Calculated properties

Au2Ba8S (space group C2/m, No. 12) by r2SCAN meta-GGA => d_NN(Ba–S) 3.11 Å, d_NN(Ba–Au) 3.26 Å
CeCu2K2S4 (space group C2/m, No. 12) by r2SCAN meta-GGA => atomic volume 22.5 Å3/atom
Hg3Mg2Te8Zn3 (space group P3m1, No. 156) by PET-OMAD-S+D3(BJ) (machine-learned potential) (remark: without LO-TO splitting) => highest phonon wavenumber at q = 0 (without LO–TO splitting) 287 cm-1
C5H6O4 (space group P-1, No. 2) by r2SCAN+rVV10 => maximum phonon frequency 3181 cm-1, highest long-wavelength LO phonon frequency ω_LO 3181 cm-1, average phonon wavenumber 1088 cm-1, Debye temperature from the first moment of the phonon density of states 2088 K, width of the largest phonon bandgap 911 cm-1, ZPVE 202.4 meV per atom
Ba3Bi4Mg2 (space group C2/m, No. 12) by r2SCAN+rVV10 => Fermi-level DOS projected onto Ba 5d orbitals (per eV per Ba atom) 0.11, Fermi-level DOS projected onto Bi 6s orbitals (per eV per Bi atom) 0.008, Fermi-level DOS projected onto Bi 6p orbitals (per eV per Bi atom) 0.19
C8H4N4S2 (space group P2_1/c, No. 14) by r2SCAN+rVV10 => avg. Bader vol. (C) 8.8 Å^3, avg. Bader vol. (H) 6.4 Å^3, avg. Bader vol. (N) 15.8 Å^3, avg. Bader vol. (S) 24.3 Å^3
MoO5Zn2 (space group P2_1/c, No. 14) by r2SCAN meta-GGA => crystallographic density D_x 4.53 g/cc, energy above the convex hull of competing phases 68 meV per atom, cohesive energy (E_coh) 4.68 eV/atom
Ca2MoO6Zr (space group P-1, No. 2) by r2SCAN+U => avg. Bader vol. (Ca) 12.1 Å^3, avg. Bader vol. (Zr) 9.9 Å^3, avg. Bader vol. (Mo) 10.4 Å^3, avg. Bader vol. (O) 13.6 Å^3
F8In2Zn3 (space group C2/m, No. 12) by r2SCAN+rVV10 => ratio of bulk to shear moduli (K/G) 2.96, speed of sound (longitudinal) 2.72 km/s, transverse elastic wave velocity v_t 1.31 km/s, mean sound velocity v_m 1.48 km/s, θ_D 173 K, κ_L,min 0.46 W m-1 K-1
MoS6SnV (space group P3m1, No. 156), under 4 GPa pressure by DFT-LDA => calculated energy gap 0.00 eV
Cl8KPuZn2 (space group R-3, No. 148) by HSE06 hybrid DFT => calculated energy gap 3.67 eV
Na4(SeO4)2·3H2O (space group Fdd2, No. 43) by r2SCAN meta-GGA => energy above the convex hull 0.0 meV per atom, cohesive energy (E_coh) 3.69 eV/atom, crystallographic density D_x 2.81 g/cc
AlGa6Zn5 (space group C2/m, No. 12) by r2SCAN meta-GGA => Fermi-level DOS projected onto Zn 3d orbitals (per eV per Zn atom) 0.011, Fermi-level DOS projected onto Ga 4s orbitals (per eV per Ga atom) 0.088, Fermi-level DOS projected onto Ga 4p orbitals (per eV per Ga atom) 0.28, Fermi-level DOS projected onto Al 3p orbitals (per eV per Al atom) 0.20
HfO4Si (space group I4_1/amd, No. 141) by Boltzmann equation in r2SCAN => κ_ph anisotropy ratio (max/min, 300 K, r2SCAN-BTE) 1.15, smallest principal value of the lattice thermal conductivity tensor at 300 K from the Boltzmann transport equation with r²SCAN 19.34 W m-1 K-1, mode-averaged phonon linewidth normalized by frequency at 300 K with the r2SCAN meta-GGA 1.0 %, directionally averaged lattice thermal conductivity κ_L at 300 K from the r2SCAN phonon BTE 20.31 W m-1 K-1 [experiment: thermal conductivity = 11 W/(m K) (polycrystal, 295 K)]
tetragonal ZrH2(101)/C-type Dy2O3(110) interface by r2SCAN+rVV10 => minimum atom–atom distance between film and substrate 2.11 Å, interfacial dipole 1.90 eV
C12H6CdF2N2O4 (space group C2/c) by r2SCAN with spin–orbit coupling => SOC-induced valence-band spin splitting 0.00 meV, valence-band spin-splitting coefficient α 0.00 eV Å, conduction-electron spin splitting 0.00 meV, spin-splitting coefficient α_CB 0.00 eV Å